PBEsol run on Zn5BeS6 in P3m1, trigonal finished: volume = 18 Å³ per atom
r2SCAN+D3(BJ) run on Ga2Te5 in P-1, triclinic finished: volume = 32 Å³ per atom
LDA run on Pb4MgSSe4 in R3m, rhombohedral finished: volume = 32 Å³ per atom
r2SCAN run on Ba4SrAg in C2/c finished: volume = 55 Å³ per atom
r2SCAN run on Co2Si in P-62m finished: volume = 11 Å³ per atom; vs experiment: Co2Si (Pnma): volume 10.89 Å³/atom (diffraction)
r2SCAN run on Nb2YCaO7 in Imma, orthorhombic finished: volume = 13 Å³ per atom
r2SCAN+U run on TiMgCu2O4 in C2/m, monoclinic finished: volume = 11 Å³ per atom
r2SCAN run on ScFeAl in Imma finished: volume = 16 Å³ per atom
PBEsol run on ZnHgCdTe3 in Pmm2, orthorhombic finished: volume = 32 Å³ per atom
HSE06 run on Fe7Ru in Fm-3m finished: volume = 13 Å³ per atom
PBEsol run on Sn2Ge2C3 in R3m, rhombohedral finished: volume = 16 Å³ per atom
r2SCAN run on Ag3Sb in Pmmn, orthorhombic finished: volume = 19 Å³ per atom; vs experiment: volume 19.03 Å³/atom (diffraction)